Computed values

formula; symmetry; case; method; remark; result; observed
tetragonal HfO2; -; at p = 7.5 GPa; DFT (r2SCAN); -; "minimum optical phonon frequency ω_min at the Γ point (imaginary modes negative) 114.9 cm⁻¹; mean coefficient of linear thermal expansion at T = 300 K 7.766 10⁻⁶/K; α⊥c(300 K) 6.818 10⁻⁶/K; linear expansion coefficient α∥c at 300 K 9.661 10⁻⁶/K; mode-averaged Grüneisen parameter at T = 300 K 1.936; heat capacity at 300 K under constant pressure 56.01 J/(mol K)"; "HfO2 (P21/c) at ambient pressure: heat capacity = 60.3 J/(mol K) (298.15 K, evaluated compilation); HfO2 (monoclinic, P21/c) at ambient pressure: linear thermal expansion coefficient = 6.1 10⁻⁶/K; HfO2 (phase not stated) at ambient pressure: linear thermal expansion coefficient = 6.45 10⁻⁶/K (293 to 1973 K), linear thermal expansion coefficient = 6.5 10⁻⁶/K"
silver technetium fluoride (AgTcF6); R-3; -; DFT (r2SCAN); -; "convex hull distance ΔE_hull 0.0 meV atom⁻¹; cohesive energy per atom 3.88 eV atom⁻¹; density of states at the Fermi energy 0.56 per eV per atom; γ_bare 10.64 mJ/(mol K²); theoretical density 4.63 g cm⁻³"; -
Se1 Ta2 Te2; C2/m; -; r2SCAN+rVV10; -; "convex hull distance ΔE_hull 0.0 meV atom⁻¹; cohesive energy per atom 5.46 eV atom⁻¹; density of states at the Fermi energy 0.29 per eV per atom; γ_bare 3.40 mJ/(mol K²); theoretical density 9.28 g cm⁻³; DFT+SOC formation energy -0.580 eV atom⁻¹"; -
lanthanum iridium silicide (La2IrSi); Amm2; -; DFT (r2SCAN); -; "convex hull distance ΔE_hull 66 meV atom⁻¹; cohesive energy per atom 5.74 eV atom⁻¹; density of states at the Fermi energy 0.85 per eV per atom; γ_bare 8.00 mJ/(mol K²); theoretical density 8.18 g cm⁻³; DFT+SOC formation energy -0.824 eV atom⁻¹"; -
Fe68P23Co9 metallic glass; -; -; DFT (r2SCAN); a learned potential made the glass; "phonon entropy at 300 K 3.34 k_B per atom; phonon zero-point energy 41.1 meV atom⁻¹"; -
MnRh2IrO8; Cmmm; -; r2SCAN+U; -; "convex hull distance ΔE_hull 20 meV atom⁻¹; density of states at the Fermi energy 0.33 per eV per atom; γ_bare 9.4 mJ/(mol K²); theoretical density 7.89 g cm⁻³; DFT+SOC formation energy -1.258 eV atom⁻¹"; -
amorphous Ga37In32Sn31 oxide; -; -; r2SCAN+rVV10; a learned potential made the glass; "phonon entropy at 300 K 2.45 k_B per atom; phonon zero-point energy 67.1 meV atom⁻¹"; -
C1 Si4; C2/m; -; DFT (r2SCAN); -; "minimum optical phonon frequency ω_min at the Γ point (imaginary modes negative) 120.6 cm⁻¹; mean coefficient of linear thermal expansion at T = 300 K 2.394 10⁻⁶/K; mode-averaged Grüneisen parameter at T = 300 K 0.454; heat capacity at 300 K under constant pressure 90.25 J/(mol K); entropy at 298.15 K 77.70 J/(mol K)"; -
Au8Ga2Sn; C2/m; -; DFT (r2SCAN); -; "convex hull distance ΔE_hull 34 meV atom⁻¹; cohesive energy per atom 3.38 eV atom⁻¹; density of states at the Fermi energy 0.35 per eV per atom; γ_bare 9.1 mJ/(mol K²); theoretical density 14.32 g cm⁻³; DFT+SOC formation energy -0.074 eV atom⁻¹"; -
barium yttrium copper oxide (Ba2YCu3O7); Pmmm; -; DFT (r2SCAN); -; "CV at 50 K 55 J/(mol K); CV at 100 K 138 J/(mol K); CV at 200 K 235 J/(mol K); CV at 298 K 276 J/(mol K); CV at 600 K 311 J/(mol K); CV at 1000 K 318 J/(mol K)"; heat capacity = 290 J/(mol K) (298 K, approximate value, nominal oxygen content)
N3 O1 Ti4; Pm-3m; -; DFT (r2SCAN); -; "Cp(300 K) 158.4 J/(mol K); specific heat capacity at 300 K 0.635 J/g·K; electronic contribution to the heat capacity 2.4 J/(mol K)"; -
ordered Zr0.5Ti0.5SeTe; P2/m; 2D form, 1L nanosheet; PBEsol+DMFT; -; linear specific heat coefficient γ 1.839 mJ/(mol K²); -
As1 O5 Ta1; C2; -; r2SCAN, harmonic; -; "first phonon band gap edge ratio from r2SCAN (upper/lower, 1 when there is no gap) 1.09; r2SCAN-calculated energy of zero-point motion 75.7 meV atom⁻¹; r2SCAN vibrational entropy at 298 K 134.4 J/(mol K)"; -
zinc rhodium fluoride (ZnRhF6); P-3; -; PBEsol+DMFT; -; linear specific heat coefficient γ 8.920 mJ/(mol K²); -
intermetallic SrPd; Cmcm; -; DFT (r2SCAN); -; "CV at 50 K 28.2 J/(mol K); CV at 100 K 42.4 J/(mol K); CV at 200 K 47.8 J/(mol K); CV at 298 K 49.0 J/(mol K); CV at 600 K 49.6 J/(mol K); CV at 1000 K 49.8 J/(mol K)"; -
palladinite (PdO); -; -; DFT (PBEsol); -; "mean coefficient of linear thermal expansion at T = 300 K 5.218 10⁻⁶/K; mode-averaged Grüneisen parameter at T = 300 K 1.058; heat capacity at 300 K under constant pressure 38.44 J/(mol K); entropy at 298.15 K 40.70 J/(mol K)"; linear thermal expansion coefficient = 7.7 10⁻⁶/K (tetragonal, along c, 293 to 1023 K), heat capacity = 31.4 J/(mol K) (298 K), standard entropy = 38.9 J/(mol K) (298.15 K)
amorphous Ge27Ga14Si13Te46; -; -; r2SCAN+rVV10; a learned potential made the glass; "phonon entropy at 300 K 4.86 k_B per atom; phonon zero-point energy 27.6 meV atom⁻¹"; -
intermetallic TiRuAl2; Fm-3m; -; PBEsol+DMFT; -; linear specific heat coefficient γ 13.668 mJ/(mol K²); -
Cl4 Gd2 S1; C2/c; -; DFT (r2SCAN); -; "vibrational entropy at 50 K 31.5 J/(mol K); vibrational entropy at 100 K 91.0 J/(mol K); vibrational entropy at 200 K 185.5 J/(mol K); vibrational entropy at 298 K 249.9 J/(mol K); vibrational entropy at 600 K 368.2 J/(mol K); vibrational entropy at 1000 K 456.4 J/(mol K)"; -
intermetallic MgNiIr; Imma; -; DFT (r2SCAN); -; "convex hull distance ΔE_hull 15 meV atom⁻¹; cohesive energy per atom 4.77 eV atom⁻¹; density of states at the Fermi energy 0.68 per eV per atom; γ_bare 4.80 mJ/(mol K²); theoretical density 10.54 g cm⁻³; DFT+SOC formation energy -0.281 eV atom⁻¹"; -
ordered PbZr0.2Ti0.8O3; Cmm2; -; DFT (r2SCAN); -; "vibrational entropy at 50 K 15.5 J/(mol K); vibrational entropy at 100 K 41.0 J/(mol K); vibrational entropy at 200 K 88.5 J/(mol K); vibrational entropy at 298 K 125.5 J/(mol K); vibrational entropy at 600 K 203.0 J/(mol K); vibrational entropy at 1000 K 264.5 J/(mol K)"; -
RhSn2; Fm-3m; -; PBEsol+DMFT; -; linear specific heat coefficient γ 2.751 mJ/(mol K²); -
nickel boride (NiB); I41/amd; (110) surface plane, slab thickness = 4.1 Å; PBEsol+DMFT; -; linear specific heat coefficient γ 1.948 mJ/(mol K²); -
Pd-doped Cu11Sb3 (Pd on 2/22 Cu sites); -; -; DFT (r2SCAN); -; "reaction volume change ΔV/V0 (elements → compound) -11.47 %; formation energy (E_form) 0.0230 eV/atom; formation energy relative to competing phases 0.0977 eV/atom"; -